First-principles data

AgAl4 (space group I4/m, #87) by LDA -> atomic volume 16 Å3/atom
Rb2K4O3 (space group C2/m, #12) by r²SCAN -> atomic volume 23 Å3/atom
hafnon (HfSiO4), at 6 GPa by PBEsol -> atomic volume 11 Å3/atom; vs lab value: HfSiO4 (I41/amd) at ambient pressure: volume = 10.73 Å³/atom (diffraction)
Ba4Fe3O7 (space group Immm) by r2SCAN+U -> max. atomic moment 3.40 Bohr magnetons, saturation magnetic polarisation J_s 0.00 T, energy of the lowest non-ferromagnetic order relative to the ferromagnetic state -94 meV per magnetic atom
Y2CF2 (space group P-3m1, #164) by r2SCAN+rVV10 -> enthalpy of formation -2.7 eV/atom
MnCo2 (space group Fd-3m) by PBE -> volumetric mass density 7.82 g/cm³, energy above the lowest-energy combination of other phases 100 meV per atom, E_coh per atom 4.56 eV/atom, N(E_F) 1.15 per eV per atom
BaBi4Sb3 (space group Pm-3m, #221) by r²SCAN (remark: the magnetic order is undecided) -> max. atomic moment 0.24 Bohr magnetons, saturation magnetic polarisation J_s 0.04 T, Fermi-level spin polarization magnitude 66 %, energy of the lowest non-ferromagnetic order relative to the ferromagnetic state 3 meV per magnetic atom
B2 ScCu (space group Pm-3m, #221), Ta substituting for Sc (Ta_Sc), 1 in 16 by r²SCAN -> average DOS within approximately ±0.4 eV of the Fermi level 0.725 states/eV per atom
ZnSe by PBEsol -> compression modulus 66 GPa; vs lab value: bulk modulus = 62.4 GPa
Sc2TaVO8 (space group I-4, #82), +1.5% biaxial strain in the (001) plane by r²SCAN -> average in-plane stress (σ_xx + σ_yy)/2 (tensile > 0) 5.682 GPa
TiSBr (space group P3m1, #156) by r2SCAN+rVV10 (remark: the magnetic order is undecided) -> net magnetic moment μ 0.3 μB/atom
ScRu5Si4 (space group C2/m, #12) by r²SCAN -> net magnetic moment μ 0.0 μB/atom
irarsite (IrAsS) (space group P213) by HSE06 -> calculated minimum direct band gap 2.91 eV
YPt2Si (space group Cmcm, #63) by the RPA on formation and cohesion (on PBEsol's orbitals) -> compound formation energy from RPA total energies -1.19 eV/atom
Na3Be3SiAs2 (space group P-6m2) by r²SCAN -> atomic volume 19 Å3/atom
AlN (space group F-43m) by SevenNet-0 (machine-learned potential) -> theoretical Vickers hardness (H_v, empirical model) 14.69 GPa, polycrystalline longitudinal sound velocity 10.18 km/s, polycrystalline transverse sound velocity 5.518 km/s, Debye temperature derived from elastic moduli 833.2 K; vs lab value: AlN (P63mc): Knoop hardness = 12 GPa (295 K), longitudinal speed of sound = 10400 m/s (single crystal, thickness extensional mode); AlN (wurtzite, P63mc): transverse speed of sound = 6333 m/s, Debye temperature = 680 °C
HfSiC2 (space group P-4m2) by PET-OMAD-S (machine-learned potential) -> min. optical phonon freq. at Γ (imag. as negative) 208.1 1/cm
GaBP2 (space group P-4m2) by LDA -> shear modulus (VRH average) 83.62 GPa, aggregate Young's modulus Y (VRH) 204.9 GPa, c11 241.3 GPa, c12 39.86 GPa, c13 79.95 GPa, c33 240.0 GPa
InAlSb2 (space group P3m1), +2.4% biaxial strain in the (0001) plane, other dimensions held by SevenNet-0 (machine-learned potential) -> min. optical phonon freq. at Γ (imag. as negative) 46.41 1/cm
MoSe2, two-dimensional crystal, two layers, turned 180°, Se over a hollow by HSE06 -> EA 3.8 eV
L10 NiCu by PBEsol -> enthalpy of formation 0.1 eV/atom
CuS2 (space group R-3m, #166) by r²SCAN -> volumetric mass density 4.12 g/cm³, energy above the lowest-energy combination of other phases 36 meV per atom, E_coh per atom 3.42 eV/atom, N(E_F) 0.43 per eV per atom; vs lab value: CuS2 (pyrite type, Pa-3): density = 4.24 g/cm³
Li2AgAlN2 (space group Pmn2_1, #31), at 6 GPa by PBE -> hole eff. mass (directional harmonic avg.) 1.583 mₑ
CuGaI4 (space group C2/m, #12), two-dimensional crystal, 2 layers by PET-OMat-S+D3(BJ) (machine-learned potential) -> cleaving energy 0.3 J m-2